First-principles data

orthorhombic KAuTe (Cmcm) was studied in r2SCAN+rVV10 (remark: without LO-TO splitting), where its highest Γ-point phonon frequency equals 193 cm^-1.
rocksalt hafnium(IV) carbide was studied in LDA (remark: without LO-TO splitting), where its highest Γ-point phonon frequency equals 461 cm^-1.
Within r²SCAN, monoclinic thallous triiodide (C2/m) (remark: without LO-TO splitting) is found to have a highest Γ-point phonon frequency of 120 cm^-1.
tetragonal Cd₂SSe (P4/mmm) (+1.6% uniaxial strain along [001]) was studied in GGA-PBEsol (remark: without LO-TO splitting), where its highest Γ-point phonon frequency equals 185 cm^-1.
tetragonal rubidium tetrafluoroaluminate (P4/mbm) was studied in r²SCAN (remark: without LO-TO splitting), where its highest Γ-point phonon frequency equals 678 cm^-1.
tetragonal dinickel boride (I4/mcm) was studied in GGA-PBEsol (remark: without LO-TO splitting), where its highest Γ-point phonon frequency equals 501 cm^-1.
Within PET-OMAD-S (machine-learned potential), GaAlN2 (P4/mmm) (remark: without LO-TO splitting) is found to have a highest Γ-point phonon frequency of 642 cm^-1.
Within r²SCAN, YbZrF6 (Fm-3m) (remark: without LO-TO splitting) is found to have a highest Γ-point phonon frequency of 564 cm^-1.
rhombohedral NbMo (R3̄m) was studied in PET-OMat-S (machine-learned potential) (remark: without LO-TO splitting), where its highest Γ-point phonon frequency equals 206 cm^-1.
Within PET-OMAD-S+D3(BJ) (machine-learned potential), cubic Mg₂SiSe₄ (Fd3̄m) (remark: without LO-TO splitting) is found to have a highest Γ-point phonon frequency of 406 cm^-1.
hexagonal KZnSb (P6₃/mmc) was studied in r2SCAN+rVV10 (remark: without LO-TO splitting), where its highest Γ-point phonon frequency equals 212 cm^-1.
Within GGA-PBEsol, hexagonal lithium borocarbide (P6₃/mmc) (remark: without LO-TO splitting) is found to have a highest Γ-point phonon frequency of 1181 cm^-1. In experiments on it, the highest zone-centre phonon is 1174 cm⁻¹ (hexagonal layered, powder, 300 K, infrared reflectivity with oscillator fit).